Calculated properties

* VCrInC (P-3m1): r²SCAN V/N 13.5 Å^3/atom
* K2SCl6 (Fm-3m): vdW-DF-C09 V/N 23.5 Å^3/atom
* Pb2AlNbO6 (Fm-3m): LDA V/N 11.6 Å^3/atom
* ScTaO4 (C2/m): BEEF-vdW V/N 14.1 Å^3/atom
* Ti2WRu (Fm-3m): MS-B86bl V/N 15.1 Å^3/atom
* Sr3In2(PO4)4 (P21/c): HSE06 V/N 13.8 Å^3/atom
* Hf3Ru2Cu (P4/mmm): r2SCAN+rVV10 V/N 16.7 Å^3/atom
* BaMgSn2O6 (P4/mmm): r²SCAN V/N 13.3 Å^3/atom
* EuIr2Ge2 (Fmmm): r²SCAN V/N 18.3 Å^3/atom
* FeAu7 (Fm-3m): MACE-MPA-0 (machine-learned potential) (remark: not the ground state) V/N 17.6 Å^3/atom
* LaYGa6 (P4/mmm): r²SCAN V/N 20.6 Å^3/atom
* Mo2Ga (I4/mmm): rVV10 V/N 15.9 Å^3/atom
* LiHClBr (Cm): PBEsol V/N 22.1 Å^3/atom
* KBaPuO4 (I4mm): r²SCAN V/N 18.0 Å^3/atom
* InNb4O5F (P4/mmm): r²SCAN V/N 13.4 Å^3/atom
* CaLa4CeNb6O24 (P-1): r²SCAN V/N 13.6 Å^3/atom
* ordered Zn0.4Cd0.6Se0.1S0.1Te0.8 (P1): PBEsol V/N 29.9 Å^3/atom
* MnRh5Zn6 (Immm): r²SCAN V/N 13.5 Å^3/atom
* Nd3MnGaS7 (P63): r²SCAN V/N 22.3 Å^3/atom
* Cs2LaPuO6 (Fm-3m): r2SCAN+U V/N 17.8 Å^3/atom
* Cd2ZnS3 (Cmc21): r2SCAN+rVV10 V/N 23.0 Å^3/atom
* Hf4PdGa (I422): r²SCAN V/N 19.5 Å^3/atom
* KInHf2N4 (R-3m): HSE06 V/N 13.6 Å^3/atom
* PdAgCuO4 (Imma), +0.5% biaxial strain in the (001) plane: r²SCAN V/N 11.9 Å^3/atom
* Ca3Mg3Ag5Au (Cm): r²SCAN V/N 22.7 Å^3/atom
* ordered Ga0.6Al0.4P0.8As0.2 (R3m): GFN1-xTB (tight binding) V/N 22.2 Å^3/atom
* C4H4N2O2 (Pbca): r2SCAN+rVV10 V/N 9.6 Å^3/atom [experiment: volume = 10.21 Å³/atom (130 K, diffraction)]
* SnSiGeO6 (P1), (010)-plane biaxial strain: +2.4%: r²SCAN V/N 14.7 Å^3/atom
* Rb5NaF6 (C2/m): r²SCAN V/N 20.6 Å^3/atom
* orthorhombic Cu2ZnSiSe4: r²SCAN V/N 21.1 Å^3/atom
* Ca4La4IrRu (I4/mmm): PBEsol V/N 34.9 Å^3/atom
* Sr3IrO6 (P21/c): r²SCAN V/N 14.7 Å^3/atom